Calculated properties

Calculations on tetragonal LiSrNbS4 in I-4, no. 82 with DFT (PBE) yield a formation enthalpy of -1.34 eV per atom.

With DFT (r2SCAN), we obtain for Ni3InPbS2 in R-3m a root mean square Fermi velocity of 4.13 10⁵ m/s and a plasma frequency anisotropy ω_p,mid/ω_p,min of 1.8.

In the lab, CoPt3 (Pm-3m) shows a saturation moment per atom of 0.61 μB. Calculations on CoPt3 in Pm-3m with DFT (PBE) yield a net magnetic moment μ of 0.00 μB per atom.

Calculations on a (010)-oriented surface of orthorhombic W3Mo2 in Fmmm, no. 69 (9.0 Å thick film) with PW91 yield a calculated band-gap energy of 0.00 eV.

Calculations on tetragonal TiCuCoAl in P4mm, no. 99 with DFT (PBEsol) yield an elastic stiffness constant C13 of 136.5 GPa, an elastic stiffness constant C33 of 217.1 GPa, an elastic stiffness constant C44 of 102.1 GPa, a polarization-averaged intraband plasma energy of 4.178 eV, an ab-plane unscreened plasma frequency of 4.421 eV and a c-axis unscreened plasma energy of 3.642 eV.

Calculations on triclinic Hg3Ge3Si5O17 in P1, no. 1 with r²SCAN with independent particles and HSE06's gap, where absorption reaches 1 per μm (remark: by direct transitions alone, 0.10 eV above the indirect gap) yield a photon energy at which the absorption coefficient reaches 1 μm⁻¹ of 3.30 eV.

With DFT (PBEsol), we obtain for tetragonal TiAu in P4/nmm, no. 129 (cell parameters taken from TiCu) a mean nearest-neighbour distance of 2.564 Å and an average distance from the Au site to its 9 nearest neighbors of 2.664 Å.

As measured, bulk ZrTiO4 (alloy, Pbcn) has a band gap of 3.65 eV (diffuse reflectance at room temperature). With DFT (PBEsol), we obtain for the (100) surface of ZrTiO4 in Pmn21 (5.8 Å film) a calculated smallest valence-to-conduction band gap at the same k-point of 4.106 eV.

Calculations on triclinic ICl3 in P-1, no. 2 with r²SCAN, of the electrons alone yield a refractive index anisotropy (Δn) of 0.703 and a n of 2.003.

Calculations on Si: silicon with 5 H added, structure 4779f5 with PBEsol yield an energy difference ΔE with respect to the starting configuration of -0.98 eV.

With r²SCAN+rVV10, we obtain for monoclinic Hf3TiTe2 in C2/m, no. 12 an atomic volume of 22.9 A^3/atom.

With DFT (r2SCAN), we obtain for hexagonal LaAlSi in P6_3/mmc, no. 194 a mass density of 4.65 g/cm³, an E_compound − E_competing phases of 21 meV/atom, a cohesive energy of 4.79 eV per atom and a density of states at the Fermi energy of 0.29 per eV per atom.